First-principles data

GW (G0W0 from LDA) predicts that antifluorite Rb2Te [Fm-3m] has a calculated minimum direct energy gap of 3.518 eV.

HSE06 gives α-GeTe a calculated minimum direct energy gap of 0.733 eV.

In the lab, SiC (cubic, F-43m) at ambient pressure shows a smallest direct gap of 6.0 eV (300 K). PBEsol gives 2H-SiC (under 5 GPa) a calculated minimum direct energy gap of 3.900 eV.

In experiments on CdTe (F-43m), the band gap is 1.5 eV (sphalerite, at Γ). HSE06@PBE gives zincblende CdTe a calculated minimum direct energy gap of 1.442 eV.

In the lab, BeO (P63mc) shows a band gap of 10.6 eV. HSE06@PBE gives wurtzite BeO [P63mc] a calculated minimum direct energy gap of 9.522 eV.

GW (G0W0 from PBE) gives In3P2As [#8] (ordered Cm structure with 39% unlike-atom pairs) a calculated minimum direct energy gap of 0.751 eV.

rSCAN gives InNaSe2 [#166] a calculated minimum direct energy gap of 1.721 eV.

r2SCAN+D4 predicts that rhombohedral Al4C3 [R-3m] has a calculated minimum direct energy gap of 2.380 eV.

LDA gives the AlB2N3 (100) surface [#44] (thickness t = 8.2 Å) a calculated minimum direct energy gap of 2.571 eV.

Experimentally, TaScBa2O6 (Fm-3m) has a band gap of 4.66 eV (powder, diffuse reflectance). PBEsol gives TaScBa2O6 [#123] a calculated minimum direct energy gap of 1.144 eV.

r²SCAN predicts that ScInN2 [R-3m] has a calculated minimum direct energy gap of 2.984 eV.

PBEsol predicts that the ZrS2 (001) surface [#14] (thickness t = 15.6 Å) has a calculated minimum direct energy gap of 1.048 eV.